DFT results

Formula & Symmetry & Functional & Result & observed \\
\hline
Al1 Au3 Cu1 Ga1 & P2$_{1}$/m & r²SCAN & energy above hull 59 meV/atom; cohesive energy 3.62 eV/atom; states at Fermi level 0.24 per eV per atom; unenhanced Sommerfeld coefficient 3.42 mJ/(mol K²); density 12.89 g/cm³; formation energy with spin-orbit coupling -0.198 eV/atom & - \\
MnGaSe3 & Pnma & r²SCAN & energy above hull 32 meV/atom; cohesive energy 3.45 eV/atom; states at Fermi level 0.25 per eV per atom; unenhanced Sommerfeld coefficient 3.00 mJ/(mol K²); density 4.89 g/cm³ & - \\
P5 Ta2 & Pnma & r²SCAN & energy above hull 45 meV/atom; cohesive energy 5.29 eV/atom; states at Fermi level 0.43 per eV per atom; unenhanced Sommerfeld coefficient 7.14 mJ/(mol K²); density 7.70 g/cm³; formation energy with spin-orbit coupling -0.597 eV/atom & - \\
CuAu-ordered copper gallium sulfide (CuGaS2) & P-4m2 & PET-OMAD-S (machine-learned potential) & lowest optical phonon at the zone centre (negative if imaginary) 84.48 cm⁻¹; mean linear thermal expansion coefficient at 300 K 7.513 10⁻⁶/K; mean Grüneisen parameter at 300 K 0.921; heat capacity at constant pressure at 300 K 90.44 J/(mol K); entropy at 298.15 K 119.64 J/(mol K) & CuGaS2 (I-42d): heat capacity = 89.2 J/(mol K) (single crystal); CuGaS2 (chalcopyrite, I-42d): linear thermal expansion coefficient = 8 10⁻⁶/K (295 K, X-ray diffraction) \\
LaPt2In & Amm2 & r²SCAN & energy above hull 29 meV/atom; cohesive energy 5.42 eV/atom; states at Fermi level 0.27 per eV per atom; unenhanced Sommerfeld coefficient 2.56 mJ/(mol K²); density 12.1 g/cm³; formation energy with spin-orbit coupling -0.954 eV/atom & - \\
Mo1 Ru3 & P-6m2 & r²SCAN & isochoric heat capacity (50 K) 20.8 J/(mol K); isochoric heat capacity (100 K) 60.0 J/(mol K); isochoric heat capacity (200 K) 86.8 J/(mol K); isochoric heat capacity (298 K) 93.6 J/(mol K); isochoric heat capacity (600 K) 98.4 J/(mol K); isochoric heat capacity (1000 K) 99.2 J/(mol K) & - \\
Ag2 Ni1 O2 & R-3m & PBEsol+DMFT & electronic heat capacity coefficient γ 45.515 mJ/(mol K²) & Ag2 Ni1 O2 (C2/m): Sommerfeld coefficient = 18.8 mJ/(mol K²) (below 11 K, by heat-relaxation calorimetry, on a powder) \\
Nb2 S2 Se8 Sn3 & P3m1 & PBEsol+DMFT & electronic heat capacity coefficient γ 18.29 mJ/(mol K²) & - \\
nitinol (TiNi) & P31m & r²SCAN, harmonic & ratio of the lowest phonon gap's upper edge to its lower (1 if there is no gap) by r2SCAN 1; zero-point energy by r2SCAN 32.8 meV per atom; vibrational entropy at 298 K by r2SCAN 63.6 J/(mol K) & TiNi (phase not stated): standard entropy = 53.14 J/(mol K) (298 K) \\
Ga2 O7 Ti2 & P2$_{1}$/c & r²SCAN & isochoric heat capacity (50 K) 32 J/(mol K); isochoric heat capacity (100 K) 82 J/(mol K); isochoric heat capacity (200 K) 157 J/(mol K); isochoric heat capacity (298 K) 200 J/(mol K); isochoric heat capacity (600 K) 250 J/(mol K); isochoric heat capacity (1000 K) 265 J/(mol K) & - \\
Ir4 La2 Si3 Sn1 & P-4m2 & r²SCAN & energy above hull 58 meV/atom; cohesive energy 6.33 eV/atom; states at Fermi level 0.42 per eV per atom; unenhanced Sommerfeld coefficient 9.9 mJ/(mol K²); density 11.19 g/cm³; formation energy with spin-orbit coupling -0.959 eV/atom & - \\
lanthanum orthoantimonate (LaSbO4) & C2/c & r²SCAN & isochoric heat capacity (50 K) 18.6 J/(mol K); isochoric heat capacity (100 K) 49.2 J/(mol K); isochoric heat capacity (200 K) 93.0 J/(mol K); isochoric heat capacity (298 K) 115.8 J/(mol K); isochoric heat capacity (600 K) 139.2 J/(mol K); isochoric heat capacity (1000 K) 145.8 J/(mol K) & - \\
Ag6 Eu2 In8 Zn3 & R-3m & r²SCAN, quasi-harmonic to first order, at constant pressure, with the electrons' part, if any & heat capacity at constant pressure at 300 K by r2SCAN 494 J/(mol K) & - \\
sudburyite (palladium antimonide) (PdSb) & - & a learned potential, harmonic, at constant volume, without any electrons' part, on a structure that the potential relaxed and DFT didn't & harmonic heat capacity at 298 K by a learned potential 48.2 J/(mol K) & - \\
Os4IrCoSi2 & P-4m2 & PBEsol+DMFT & electronic heat capacity coefficient γ 11.664 mJ/(mol K²) & - \\
Al1 Mn1 Si2 & Cmcm & PET-MAD, harmonic, on a structure that the potential relaxed and DFT didn't & ratio of the lowest phonon gap's upper edge to its lower (1 if there is no gap) by a learned potential 1; zero-point energy by a learned potential 55.2 meV per atom; vibrational entropy at 298 K by a learned potential 78.0 J/(mol K) & - \\